| Formula | Symmetry | Functional | Result | experiment |
|---|---|---|---|---|
| RuSe2 (ruthenium diselenide) | Pa-3, cubic | HSE06 hybrid DFT | computed band gap Eg 1.46 eV | optical gap = 1.0 eV (298 K) |
| Cu6MgO8 | Fm-3m, cubic | r2SCAN meta-GGA | frequency-pressure slope of the highest phonon mode 6.7 cm-1/GPa; mode Grüneisen parameter of the highest-frequency phonon 1.62; minimum of −∂ln ωi/∂ln V over modes with ωi ≥ 50 cm-1 -0.9; incompressibility 148 GPa | - |
| AgInSSe | Cc, monoclinic | PET-OMAD-S (machine-learned potential) | E_f -0.40 eV/atom | - |
| C6H11ClNO2Rh | P-1, triclinic | r2SCAN+rVV10 | average volume per atom 10.4 Å³/atom | volume = 11.19 Å³/atom (180 K, diffraction) |